compound  space group  method  result  measured
Br6 Cs2 K3 Rb1  C2/m  r2SCAN+rVV10  effective mass of holes at 5° to the a-axis 3.4 mₑ; effective mass of holes in the b direction 3.8 mₑ; hole effective mass m_h* at 5° from the (001) normal 3.8 mₑ  -
bismuth selenide (Bi₂Se₃)  C2/m  r2SCAN+rVV10  hole mass 11° off the c-axis 0.76 mₑ; effective mass of holes in the b direction 0.84 mₑ; m* of holes at 11° from the normal to (100) 1.1 mₑ  Bi2Se3 (R-3m): hole mass = 0.24 m_e (in the basal plane, magneto-transport)
Ba3Ir2NbO9  P63/mmc  r²SCAN  m_h (∥ ab) 2.6 mₑ; hole effective mass along the c axis 2.0 mₑ  -
CsTiSbO4  P21/m  r2SCAN+rVV10  hole effective mass at 2° from [101] 1.4 mₑ; hole effective mass at 8° from [101̄] 2.1 mₑ; effective mass of holes in the b direction 4.8 mₑ  -
Er1 Rb3 S6 Y2  C2/m  r2SCAN+rVV10  effective mass of holes in the b direction 0.66 mₑ; m*_h,a 0.66 mₑ; m_h* (⊥ ab plane) 4.5 mₑ  -
CsKSnO3  Cmcm  r²SCAN  hole effective mass along the c axis 0.83 mₑ; effective mass of holes in the b direction 26 mₑ  -
Be2 F8 Hg1 Tl2  R3̄m  r2SCAN+rVV10  m_h (∥ ab) 3.9 mₑ; hole effective mass along the c axis 4.2 mₑ  -
B2 Ca2 Mg1 O6  C2/m  r²SCAN  effective mass of holes in the b direction 1.1 mₑ; effective mass of holes at 4° to the a-axis 1.3 mₑ; hole effective mass m_h* at 4° from the (001) normal 24 mₑ  -
F1 O4 Sb3  P2₁/c  r²SCAN  effective mass of holes in the b direction 1.3 mₑ; m* of holes at 12° from the normal to (100) 1.4 mₑ; hole mass 12° off the c-axis 6.2 mₑ  -
F1 K1 O6 Te3  R3̄  r²SCAN  m_h (∥ ab) 1.7 mₑ; hole effective mass along the c axis 44 mₑ  -
Ba2 Np1 Rb1 S5  Immm  r2SCAN+rVV10  m*_h,a 1.0 mₑ; effective mass of holes in the b direction 16 mₑ  -
Cu1 Te2 Y1  P3m1  r2SCAN+rVV10  m_h (∥ ab) 0.59 mₑ; hole effective mass along the c axis 0.28 mₑ  -
Br2 Cl1 Pr1  P2₁/m  r2SCAN+rVV10  effective mass of holes in the b direction 1.7 mₑ; hole effective mass at 7° from [101] 1.9 mₑ; hole effective mass at 9° from [101̄] 5.2 mₑ  -
BaCu2F8  P-1  r²SCAN  hole mass 3° off the c-axis 2.6 mₑ; hole effective mass m_h* at 9° from the b* axis 5.7 mₑ  -
B4 Er1 W1  Pbam  r²SCAN  hole effective mass along the c axis 0.15 mₑ; m*_h,a 0.87 mₑ; effective mass of holes in the b direction 2.2 mₑ  -
Bi3 O9 Ta1 Ti1  P2₁  r²SCAN  m*_h,a 1.6 mₑ; effective mass of holes in the b direction 4.8 mₑ  -
F2 O1 Sn1  P2₁  r²SCAN  hole mass 4° off the c-axis 2.7 mₑ; m* of holes at 4° from the normal to (100) 18 mₑ; effective mass of holes in the b direction 29 mₑ  -
C3H7N4Cl  C2/c  r2SCAN+rVV10  hole mass 6° off the c-axis 2.6 mₑ; effective mass of holes in the b direction 5.2 mₑ; m* of holes at 6° from the normal to (100) 6.0 mₑ  -
SrSnSe2  P21/c  r2SCAN+rVV10  hole mass 2° off the c-axis 0.24 mₑ; effective mass of holes in the b direction 0.29 mₑ; m* of holes at 2° from the normal to (100) 0.32 mₑ  -
Cl6 Np2 Rb1  P1̄  r2SCAN+rVV10  hole mass 6° off the c-axis 5.0 mₑ; hole effective mass m_h* at 8° from the b* axis 34 mₑ  -
F4 Li1 O2 Tc1  P4̄2₁m  r2SCAN+rVV10  m_h (∥ ab) 40 mₑ; hole effective mass along the c axis 41 mₑ  -
Mn1 Np2 Se6 Tl2  C2/m  r2SCAN+rVV10  effective mass of holes in the b direction 1.1 mₑ; hole effective mass at 6° from [101] 1.5 mₑ; hole effective mass at 15° from [101̄] 7.5 mₑ  -
Cu1 La2 Na1 S4  Cmcm  r2SCAN+rVV10  m*_h,a 0.58 mₑ; hole effective mass along the c axis 2.8 mₑ  -
Ba1 Fe2 Nd1 O5  P4/mmm  r2SCAN+U  m_h (∥ ab) 2.9 mₑ; hole effective mass along the c axis 0.98 mₑ  -
lanthanum hafnium oxynitride (LaHfO₂N)  I2₁2₁2₁  r²SCAN  m*_h,a 0.74 mₑ; effective mass of holes in the b direction 1.4 mₑ; hole effective mass along the c axis 5.5 mₑ  -
Na6ZnS4  P63mc  r²SCAN  m_h (∥ ab) 3.7 mₑ; hole effective mass along the c axis 0.58 mₑ  -
Bi2 Ca2 O7  Imma  r²SCAN  hole effective mass along the c axis 2.1 mₑ; effective mass of holes in the b direction 2.6 mₑ; m*_h,a 22 mₑ  -
C10H10Cl2N2S2Zn  C2/c  r2SCAN+rVV10  hole effective mass at 20° from [101] 2.5 mₑ; hole effective mass at 2° from [101̄] 3.6 mₑ  -
C₁₀H₁₈O₄  P2₁/c  r2SCAN+rVV10  effective mass of holes in the [101̄] direction 1.3 mₑ; effective mass of holes in the b direction 23 mₑ  -
Ag1 F4 O1 V1  P2₁/c  r²SCAN  effective mass of holes in the b direction 4.4 mₑ; m*_h,a 4.5 mₑ  -
Ca2 Mn1 O3  P3̄m1  r2SCAN+U  m_h (∥ ab) 12 mₑ; hole effective mass along the c axis 18 mₑ  -
RbBBr4  Cmcm  r2SCAN+rVV10  m*_h,a 5.0 mₑ; effective mass of holes in the b direction 6.7 mₑ; hole effective mass along the c axis 9.1 mₑ  -